{"formula": "SrAs", "sg": "P-62m", "xc": "PET-OMAD-S (machine-learned potential)", "wavenumber of the lowest-lying optical phonon at the Brillouin zone centre (negative if imaginary) [cm-1]": 85.80, "orientation-averaged linear thermal expansion coefficient α_L(300 K) [ppm/K]": 15.71, "Grüneisen γ(300 K)": 1.428, "C_p(300 K) [J/(mol K)]": 49.34, "absolute entropy at 298.15 K [J/(mol K)]": 80.94}
{"formula": "trigonal HgMg2S3", "sg": "P3m1, trigonal", "xc": "PBEsol", "wavenumber of the lowest-lying optical phonon at the Brillouin zone centre (negative if imaginary) [cm-1]": 34.16, "Grüneisen γ(300 K)": 0.293, "C_p(300 K) [J/(mol K)]": 135.00, "absolute entropy at 298.15 K [J/(mol K)]": 191.70}
{"formula": "hexagonal TaAl2", "sg": "P6/mmm, hexagonal", "xc": "PBEsol", "wavenumber of the lowest-lying optical phonon at the Brillouin zone centre (negative if imaginary) [cm-1]": 111.0, "orientation-averaged linear thermal expansion coefficient α_L(300 K) [ppm/K]": 9.528, "linear thermal expansivity normal to the c-axis at 300 K [ppm/K]": 6.095, "CTE ∥ c at 300 K [ppm/K]": 16.39, "Grüneisen γ(300 K)": 1.741, "C_p(300 K) [J/(mol K)]": 69.66}
{"formula": "tetragonal MgHg2Te3", "sg": "I-4m2, tetragonal", "xc": "PBEsol", "wavenumber of the lowest-lying optical phonon at the Brillouin zone centre (negative if imaginary) [cm-1]": 21.27, "orientation-averaged linear thermal expansion coefficient α_L(300 K) [ppm/K]": 4.549, "Grüneisen γ(300 K)": 0.460, "C_p(300 K) [J/(mol K)]": 145.26, "absolute entropy at 298.15 K [J/(mol K)]": 291.30}
{"formula": "Si2As2O", "sg": "Cmc21", "xc": "PET-OMAD-S (machine-learned potential)", "wavenumber of the lowest-lying optical phonon at the Brillouin zone centre (negative if imaginary) [cm-1]": 72.74, "orientation-averaged linear thermal expansion coefficient α_L(300 K) [ppm/K]": 2.863, "Grüneisen γ(300 K)": 0.130, "C_p(300 K) [J/(mol K)]": 101.85, "absolute entropy at 298.15 K [J/(mol K)]": 122.75}
{"formula": "orthorhombic ZrTa2C3", "sg": "Immm, orthorhombic", "xc": "PET-OMAD-S (machine-learned potential)", "wavenumber of the lowest-lying optical phonon at the Brillouin zone centre (negative if imaginary) [cm-1]": 119.7, "orientation-averaged linear thermal expansion coefficient α_L(300 K) [ppm/K]": 5.573, "Grüneisen γ(300 K)": 1.734, "C_p(300 K) [J/(mol K)]": 111.18, "absolute entropy at 298.15 K [J/(mol K)]": 120.42}
{"formula": "AuCu3-type ScPd3", "xc": "PET-OMAD-S (machine-learned potential)", "wavenumber of the lowest-lying optical phonon at the Brillouin zone centre (negative if imaginary) [cm-1]": 138.0, "orientation-averaged linear thermal expansion coefficient α_L(300 K) [ppm/K]": 10.03, "Grüneisen γ(300 K)": 1.714, "C_p(300 K) [J/(mol K)]": 96.76, "absolute entropy at 298.15 K [J/(mol K)]": 140.88}
{"formula": "antifluorite disodium sulfide (Na2S)", "observed": "heat capacity = 79.45 J/(mol K) (298 K), standard entropy = 97.1 J/(mol K) (298 K)", "xc": "PET-OMAD-S (machine-learned potential)", "wavenumber of the lowest-lying optical phonon at the Brillouin zone centre (negative if imaginary) [cm-1]": 185.7, "orientation-averaged linear thermal expansion coefficient α_L(300 K) [ppm/K]": 32.55, "Grüneisen γ(300 K)": 1.629, "C_p(300 K) [J/(mol K)]": 74.10, "absolute entropy at 298.15 K [J/(mol K)]": 97.83}
{"formula": "rhombohedral YOF", "sg": "R-3m", "xc": "PBEsol", "wavenumber of the lowest-lying optical phonon at the Brillouin zone centre (negative if imaginary) [cm-1]": 135.7, "orientation-averaged linear thermal expansion coefficient α_L(300 K) [ppm/K]": 11.61, "Grüneisen γ(300 K)": 1.882, "C_p(300 K) [J/(mol K)]": 63.18, "absolute entropy at 298.15 K [J/(mol K)]": 62.52}
{"formula": "monoclinic CdZn3Se4", "sg": "Cm, monoclinic", "xc": "PET-OMAD-S (machine-learned potential)", "wavenumber of the lowest-lying optical phonon at the Brillouin zone centre (negative if imaginary) [cm-1]": 39.38, "orientation-averaged linear thermal expansion coefficient α_L(300 K) [ppm/K]": 6.690, "Grüneisen γ(300 K)": 0.706, "C_p(300 K) [J/(mol K)]": 191.20, "absolute entropy at 298.15 K [J/(mol K)]": 308.16}
{"formula": "orthorhombic NbWMo2", "sg": "Cmmm, orthorhombic", "xc": "PET-OMAD-S (machine-learned potential)", "wavenumber of the lowest-lying optical phonon at the Brillouin zone centre (negative if imaginary) [cm-1]": 96.65, "orientation-averaged linear thermal expansion coefficient α_L(300 K) [ppm/K]": 5.168, "Grüneisen γ(300 K)": 1.511, "C_p(300 K) [J/(mol K)]": 94.24, "absolute entropy at 298.15 K [J/(mol K)]": 122.12}
{"formula": "tetragonal WNbSi4", "sg": "P4/mmm, tetragonal", "xc": "PBEsol", "wavenumber of the lowest-lying optical phonon at the Brillouin zone centre (negative if imaginary) [cm-1]": 165.4, "orientation-averaged linear thermal expansion coefficient α_L(300 K) [ppm/K]": 6.809, "linear thermal expansivity normal to the c-axis at 300 K [ppm/K]": 6.703, "CTE ∥ c at 300 K [ppm/K]": 7.021, "Grüneisen γ(300 K)": 1.622, "C_p(300 K) [J/(mol K)]": 131.58}
{"formula": "Li2AuIn", "sg": "F-43m", "xc": "PBEsol", "wavenumber of the lowest-lying optical phonon at the Brillouin zone centre (negative if imaginary) [cm-1]": 119.9, "orientation-averaged linear thermal expansion coefficient α_L(300 K) [ppm/K]": 20.15, "Grüneisen γ(300 K)": 1.685, "C_p(300 K) [J/(mol K)]": 94.48, "absolute entropy at 298.15 K [J/(mol K)]": 137.20}
{"formula": "ferroelectric LN (LiNbO3)", "observed": "linear thermal expansion coefficient = 11.1 10⁻⁶/K (polycrystal, 293 K), heat capacity = 88.5 J/(mol K) (single crystal), standard entropy = 85.4 J/(mol K) (hexagonal, 298 K)", "xc": "PBEsol", "wavenumber of the lowest-lying optical phonon at the Brillouin zone centre (negative if imaginary) [cm-1]": 149.1, "orientation-averaged linear thermal expansion coefficient α_L(300 K) [ppm/K]": 11.97, "Grüneisen γ(300 K)": 1.379, "C_p(300 K) [J/(mol K)]": 96.60, "absolute entropy at 298.15 K [J/(mol K)]": 87.35}
{"formula": "rhombohedral AlBNSb", "sg": "R3m, rhombohedral", "xc": "PET-OMAD-S (machine-learned potential)", "wavenumber of the lowest-lying optical phonon at the Brillouin zone centre (negative if imaginary) [cm-1]": 113.3, "orientation-averaged linear thermal expansion coefficient α_L(300 K) [ppm/K]": 4.481, "linear thermal expansivity normal to the c-axis at 300 K [ppm/K]": 2.470, "CTE ∥ c at 300 K [ppm/K]": 8.504, "Grüneisen γ(300 K)": 0.787, "C_p(300 K) [J/(mol K)]": 72.80}
{"formula": "cubic magnesium silver antimonide (MgAgSb)", "sg": "F-43m, cubic", "case": "at a pressure of 3 GPa", "observed": "MgAgSb (F-43m) at ambient pressure: linear thermal expansion coefficient = 21 10⁻⁶/K (300 to 693 K, high-temperature powder X-ray diffraction)", "xc": "PET-OMAD-S (machine-learned potential)", "wavenumber of the lowest-lying optical phonon at the Brillouin zone centre (negative if imaginary) [cm-1]": 146.2, "orientation-averaged linear thermal expansion coefficient α_L(300 K) [ppm/K]": 17.11, "Grüneisen γ(300 K)": 2.135, "C_p(300 K) [J/(mol K)]": 73.92, "absolute entropy at 298.15 K [J/(mol K)]": 115.83}
{"formula": "trigonal Cd2ZnS3", "sg": "P3m1, trigonal", "xc": "PBEsol", "wavenumber of the lowest-lying optical phonon at the Brillouin zone centre (negative if imaginary) [cm-1]": 35.64, "orientation-averaged linear thermal expansion coefficient α_L(300 K) [ppm/K]": 4.517, "Grüneisen γ(300 K)": 0.529, "C_p(300 K) [J/(mol K)]": 138.12, "absolute entropy at 298.15 K [J/(mol K)]": 206.70}
{"formula": "hexagonal vanadium diboride (VB2)", "observed": "linear thermal expansion coefficient = 7.6 10⁻⁶/K (300 to 1300 K), linear thermal expansion coefficient = 4.7 10⁻⁶/K (in the basal plane, 300 K, high-temperature X-ray powder diffraction), linear thermal expansion coefficient = 7.6 10⁻⁶/K, heat capacity = 46.98 J/(mol K) (298 K)", "xc": "PET-OMAD-S (machine-learned potential)", "wavenumber of the lowest-lying optical phonon at the Brillouin zone centre (negative if imaginary) [cm-1]": 459.8, "orientation-averaged linear thermal expansion coefficient α_L(300 K) [ppm/K]": 5.254, "linear thermal expansivity normal to the c-axis at 300 K [ppm/K]": 3.827, "CTE ∥ c at 300 K [ppm/K]": 8.107, "Grüneisen γ(300 K)": 1.351, "C_p(300 K) [J/(mol K)]": 45.48}
{"formula": "antifluorite dimagnesium stannide (Mg2Sn)", "sg": "Fm-3m, cubic", "case": "at a pressure of 0.5 GPa", "observed": "Mg2Sn (Fm-3m) at ambient pressure: linear thermal expansion coefficient = 15 10⁻⁶/K (293 K), Grüneisen parameter = 1.27 (high-temperature value, thermal expansion), heat capacity = 72.5 J/(mol K) (300 K), standard entropy = 101.5 J/(mol K) (298 K)", "xc": "PET-OMAD-S (machine-learned potential)", "wavenumber of the lowest-lying optical phonon at the Brillouin zone centre (negative if imaginary) [cm-1]": 187.7, "orientation-averaged linear thermal expansion coefficient α_L(300 K) [ppm/K]": 16.46, "Grüneisen γ(300 K)": 1.448, "C_p(300 K) [J/(mol K)]": 72.36, "absolute entropy at 298.15 K [J/(mol K)]": 105.99}
{"formula": "trigonal CaZn2As2", "sg": "P-3m1, trigonal", "xc": "PBEsol", "wavenumber of the lowest-lying optical phonon at the Brillouin zone centre (negative if imaginary) [cm-1]": 61.59, "orientation-averaged linear thermal expansion coefficient α_L(300 K) [ppm/K]": 14.11, "linear thermal expansivity normal to the c-axis at 300 K [ppm/K]": 11.79, "CTE ∥ c at 300 K [ppm/K]": 18.74, "Grüneisen γ(300 K)": 1.403, "C_p(300 K) [J/(mol K)]": 121.00}
{"formula": "blue gold (AuIn2)", "case": "at a pressure of 4 GPa", "xc": "PBEsol", "wavenumber of the lowest-lying optical phonon at the Brillouin zone centre (negative if imaginary) [cm-1]": 130.7, "orientation-averaged linear thermal expansion coefficient α_L(300 K) [ppm/K]": 12.57, "Grüneisen γ(300 K)": 1.924, "C_p(300 K) [J/(mol K)]": 75.24, "absolute entropy at 298.15 K [J/(mol K)]": 132.96}
{"formula": "trigonal yttrium oxide sulfide (Y2O2S)", "xc": "PBEsol", "wavenumber of the lowest-lying optical phonon at the Brillouin zone centre (negative if imaginary) [cm-1]": 140.7, "orientation-averaged linear thermal expansion coefficient α_L(300 K) [ppm/K]": 8.391, "linear thermal expansivity normal to the c-axis at 300 K [ppm/K]": 7.772, "CTE ∥ c at 300 K [ppm/K]": 9.628, "Grüneisen γ(300 K)": 1.476, "C_p(300 K) [J/(mol K)]": 105.90}
{"formula": "trigonal RuRh", "sg": "P-3m1, trigonal", "xc": "PBEsol", "wavenumber of the lowest-lying optical phonon at the Brillouin zone centre (negative if imaginary) [cm-1]": 116.5, "orientation-averaged linear thermal expansion coefficient α_L(300 K) [ppm/K]": 6.481, "linear thermal expansivity normal to the c-axis at 300 K [ppm/K]": 5.967, "CTE ∥ c at 300 K [ppm/K]": 7.507, "Grüneisen γ(300 K)": 2.102, "C_p(300 K) [J/(mol K)]": 48.26}
{"formula": "AlB2-type NbB2", "sg": "P6/mmm", "case": "at 4 GPa", "observed": "NbB2 (P6/mmm) at ambient pressure: linear thermal expansion coefficient = 8.2 10⁻⁶/K, linear thermal expansion coefficient = 5.51 10⁻⁶/K (polycrystal, in the basal plane, 298 to 1023 K, high-temperature X-ray diffraction), linear thermal expansion coefficient = 8.5 10⁻⁶/K (powder, along c, 300 K, high-temperature X-ray diffraction), heat capacity = 49.41 J/(mol K) (298.16 K)", "xc": "PBEsol", "wavenumber of the lowest-lying optical phonon at the Brillouin zone centre (negative if imaginary) [cm-1]": 445.9, "orientation-averaged linear thermal expansion coefficient α_L(300 K) [ppm/K]": 5.222, "linear thermal expansivity normal to the c-axis at 300 K [ppm/K]": 2.766, "CTE ∥ c at 300 K [ppm/K]": 10.14, "Grüneisen γ(300 K)": 1.669, "C_p(300 K) [J/(mol K)]": 48.81}
{"formula": "orthorhombic BeCdSeTe", "sg": "Pmm2, orthorhombic", "xc": "PET-OMAD-S (machine-learned potential)", "wavenumber of the lowest-lying optical phonon at the Brillouin zone centre (negative if imaginary) [cm-1]": 64.31, "orientation-averaged linear thermal expansion coefficient α_L(300 K) [ppm/K]": 7.946, "Grüneisen γ(300 K)": 0.864, "C_p(300 K) [J/(mol K)]": 91.08, "absolute entropy at 298.15 K [J/(mol K)]": 139.64}
{"formula": "cubic Li2PdGa", "sg": "F-43m, cubic", "xc": "PET-OMAD-S (machine-learned potential)", "wavenumber of the lowest-lying optical phonon at the Brillouin zone centre (negative if imaginary) [cm-1]": 158.1, "orientation-averaged linear thermal expansion coefficient α_L(300 K) [ppm/K]": 19.17, "Grüneisen γ(300 K)": 1.560, "C_p(300 K) [J/(mol K)]": 90.16, "absolute entropy at 298.15 K [J/(mol K)]": 112.64}
{"formula": "antifluorite diberyllium carbide (Be2C)", "observed": "linear thermal expansion coefficient = 10.5 10⁻⁶/K (293 to 973 K, mean), heat capacity = 41.97 J/(mol K) (CaF2 type), standard entropy = 16.3 J/(mol K) (298 K)", "xc": "PBE", "wavenumber of the lowest-lying optical phonon at the Brillouin zone centre (negative if imaginary) [cm-1]": 634.1, "orientation-averaged linear thermal expansion coefficient α_L(300 K) [ppm/K]": 6.805, "Grüneisen γ(300 K)": 1.301, "C_p(300 K) [J/(mol K)]": 39.03, "absolute entropy at 298.15 K [J/(mol K)]": 19.509}
{"formula": "AlB2-type zirconium boride (ZrB2)", "observed": "linear thermal expansion coefficient = 5.9 10⁻⁶/K (AlB2 type (C32), ceramic), linear thermal expansion coefficient = 6.6 10⁻⁶/K (polycrystal, in the basal plane, 298 to 1023 K, high-temperature X-ray diffraction), linear thermal expansion coefficient = 5.9 10⁻⁶/K (hexagonal, along c, 298 to 1273 K), heat capacity = 48.6 J/(mol K) (298 K)", "xc": "PET-OMAD-S (machine-learned potential)", "wavenumber of the lowest-lying optical phonon at the Brillouin zone centre (negative if imaginary) [cm-1]": 441.5, "orientation-averaged linear thermal expansion coefficient α_L(300 K) [ppm/K]": 6.035, "linear thermal expansivity normal to the c-axis at 300 K [ppm/K]": 4.547, "CTE ∥ c at 300 K [ppm/K]": 9.011, "Grüneisen γ(300 K)": 1.458, "C_p(300 K) [J/(mol K)]": 50.16}
{"formula": "tetragonal Zr2TiC3", "sg": "I4/mmm, tetragonal", "xc": "PBEsol", "wavenumber of the lowest-lying optical phonon at the Brillouin zone centre (negative if imaginary) [cm-1]": 185.0, "orientation-averaged linear thermal expansion coefficient α_L(300 K) [ppm/K]": 6.043, "Grüneisen γ(300 K)": 1.664, "C_p(300 K) [J/(mol K)]": 112.80, "absolute entropy at 298.15 K [J/(mol K)]": 96.90}
{"formula": "trigonal InAlP2", "sg": "P3m1, trigonal", "xc": "PBEsol", "wavenumber of the lowest-lying optical phonon at the Brillouin zone centre (negative if imaginary) [cm-1]": 72.24, "orientation-averaged linear thermal expansion coefficient α_L(300 K) [ppm/K]": 3.354, "linear thermal expansivity normal to the c-axis at 300 K [ppm/K]": 3.340, "CTE ∥ c at 300 K [ppm/K]": 3.382, "Grüneisen γ(300 K)": 0.480, "C_p(300 K) [J/(mol K)]": 87.04}
{"formula": "trigonal MgCdS2", "sg": "P3m1, trigonal", "xc": "PET-OMAD-S (machine-learned potential)", "wavenumber of the lowest-lying optical phonon at the Brillouin zone centre (negative if imaginary) [cm-1]": 36.78, "orientation-averaged linear thermal expansion coefficient α_L(300 K) [ppm/K]": 4.136, "linear thermal expansivity normal to the c-axis at 300 K [ppm/K]": 4.972, "CTE ∥ c at 300 K [ppm/K]": 2.462, "Grüneisen γ(300 K)": 0.449, "C_p(300 K) [J/(mol K)]": 90.68}
{"formula": "tetragonal In3GaN4", "sg": "P-4m2, tetragonal", "xc": "PBEsol", "wavenumber of the lowest-lying optical phonon at the Brillouin zone centre (negative if imaginary) [cm-1]": 91.13, "orientation-averaged linear thermal expansion coefficient α_L(300 K) [ppm/K]": 4.035, "Grüneisen γ(300 K)": 0.793, "C_p(300 K) [J/(mol K)]": 154.48, "absolute entropy at 298.15 K [J/(mol K)]": 171.36}